Simulation summary

r2SCAN+rVV10 run on triclinic C12H14N2O4Zn [P-1] finished: calculated least direct gap = 1.87 eV
HSE06 run on Sr3CaNb2O9 [P21/c] finished: calculated band gap = 4.7 eV
r2SCAN+U run on beta-K2SO4-type dirubidium molybdate finished: volume = 20 Å³/atom [experiment: Rb2MoO4 (C2/m): volume 20.24 Å³/atom (diffraction)]
r2SCAN+U run on orthorhombic BiCuNiO4 [Imma] finished: states at Fermi level with spin-orbit coupling = 0.19 per eV per atom
r2SCAN with HSE06 band edges run on double perovskite Sr2DyNbO6, substitutional zirconium impurity at the dysprosium site (Zr(Dy)), Δμ at the growth limit of lowest defect ΔH_f (remark: further charges may be stable) finished: formation energy with Fermi level in mid gap = -1.71 eV
HSE06 run on triclinic Bi4Ta2O11 [P-1], (001) surface plane, top layer half a layer of O, then O, from the bulk band edges finished: surface ionization energy = 7.4 eV
the study of a defect (r2SCAN+rVV10, along one configuration coordinate) run on Ag2MgSiTe4 [I-42m], Cr on Si's site finished: width of the defect's emission band at half its height, at 300 K = 0.22 eV, defect's Huang-Rhys factor = 12.3
HSE06 run on hexagonal AlZr3 [P-6m2] finished: volume = 22 Å³/atom [experiment: AlZr3 (Pm-3m): volume 21.18 Å³/atom (diffraction)]
r²SCAN run on triclinic Bi4V2O11 [P1] finished: mean Bader basin volume (Bi) = 18.1 Å³, mean Bader basin volume (V) = 7.1 Å³, mean Bader basin volume (O) = 13.8 Å³
r²SCAN run on crystalline MoWC2 on amorphous ZrO2 with 2 O/nm² between them (remark: a learned potential made the glass) finished: work function of the parted electrode = 5.292 eV, unrelaxed work of separation = 2.863 J/m²
r2SCAN + spin-orbit coupling run on L12 FePd3 [Pm-3m] finished: orbital moments (spins along a, Fe) = 0.057 μB, orbital moments (spins along a, Pd) = 0.031 μB
r²SCAN run on monoclinic Ga2Al3O8 [C2/m] finished: bulk modulus = 192 GPa
r²SCAN run on monoclinic Pd2Cd [C2/m], constrained to the Pd2In lattice finished: bulk modulus = 130 GPa
r²SCAN run on Na5Nd4Si4O16F [I-4] finished: electron effective mass = 0.53 m_e
PBEsol run on triclinic Zn3CdO2SeS [P1] finished: formation energy = -1.0 eV/atom
DD-RSH-CAM run on clinopyroxene magnesium metagermanate [C2/c], substitutional antimony impurity at the germanium site (Sb(Ge)) finished: transition level above valence band (+1/0) = 4.84 eV, transition level below conduction band (+1/0) = 1.80 eV, transition level above valence band (0/-1) = 5.16 eV, transition level below conduction band (0/-1) = 1.47 eV
r2SCAN with HSE06 band edges run on rhombohedral dysprosium oxide fluoride, vacant dysprosium site (Va(Dy)) finished: zero phonon line (electron capture at charge -2) = 4.51 eV
r2SCAN+rVV10 run on Fm-3m Al (110)/R-3m BaSiF6 (11-20) (remark: this method failed a lab check: work of separation) finished: work of separation = 0.264 J/m²
r²SCAN run on Sr2RhGe2 [C2/m] finished: plasma frequency = 2.53 eV, rms Fermi velocity = 3.90 ×10⁵ m/s, resistivity times mean free path = 31.8 ×10⁻¹⁶ Ω m², lowest plasma frequency = 1.63 eV, highest plasma frequency = 3.44 eV, resistivity times mean free path along best axis = 17.6 ×10⁻¹⁶ Ω m²
r²SCAN run on CaGeN2 [P41212] finished: volume = 14 Å³/atom
r2SCAN+rVV10 with HSE06 band edges run on Fm-3m CoSi2(110) on I-42d CaGeN2(110) (remark: this method failed a lab check: a barrier's change between two metals on one substrate) finished: electron barrier = 2.11 eV, hole barrier = 1.90 eV
r²SCAN run on cubic MgZrPtAu [F-43m] finished: permittivity at 633 nm (ε1) = -3.6, permittivity at 633 nm (ε2) = 9.1
r²SCAN run on rhombohedral BaSnSb2S6 [R-3] finished: magnetic moment = 0.0 μB/atom
r²SCAN run on Rb3Y2ScO6 [C2/m] finished: formation energy = -2.9 eV/atom
r²SCAN run on BaB4O7 [Pmn21], at 600 K finished: lattice thermal conductivity = 7.0 W/(m K), isotopically pure lattice thermal conductivity = 7.1 W/(m K), lattice thermal conductivity in 100 nm grains = 5.0 W/(m K), lattice thermal diffusivity = 1.9 mm²/s, isochoric heat capacity = 3.77 MJ/(m³ K), heat capacity weighted anharmonic linewidth percent of frequency = 2.0
r²SCAN run on rhombohedral Sc4CoRh2Au [R-3m] finished: volume = 17 Å³/atom
r2SCAN+rVV10 run on Nb2O5-TiO2-SiO2 glass (30.7 mol% Nb2O5 and 19.6 mol% SiO2, balance TiO2) (remark: a learned potential made the glass; this method failed its lab check; its conductivities tend to be low) finished: Allen-Feldman thermal conductivity (100 K) = 0.418 W/(m K), Allen-Feldman thermal conductivity (150 K) = 0.580 W/(m K), Allen-Feldman thermal conductivity (200 K) = 0.695 W/(m K), Allen-Feldman thermal conductivity (250 K) = 0.780 W/(m K), Allen-Feldman thermal conductivity (400 K) = 0.927 W/(m K), Allen-Feldman thermal conductivity (500 K) = 0.976 W/(m K)
HSE06 + spin-orbit coupling run on Ca6PtO8 [Fm-3m], holes finished: Seebeck coefficient at 600 K (doping 1e+18 per cm³) = 773 μV/K, Seebeck coefficient at 600 K (doping 1e+19 per cm³) = 575 μV/K, Seebeck coefficient at 600 K (doping 1e+20 per cm³) = 376 μV/K, Seebeck coefficient at 600 K (doping 1e+21 per cm³) = 174 μV/K
r²SCAN run on orthorhombic PrNi3In6 [Pmmn] finished: resistivity times mean free path along worst axis = 35.0 ×10⁻¹⁶ Ω m²
r²SCAN run on monoclinic NaCo5S8 [C2/m] finished: distance to the next valence band = 0.14 eV
r2SCAN+U shifted to the HSE06 gap run on Ruddlesden-Popper Sr3Fe2O6 [I4/mmm] finished: refractive index at long wavelengths = 2.01, electronic permittivity = 4.06, refractive index at 589 nm = 2.08, birefringence at long wavelengths = 0.073, birefringence at 589 nm = 0.097, Abbe number = 19
r²SCAN run on Nb2FeNiSn2 [I-42d] finished: distance to the next valence band = 0.00 eV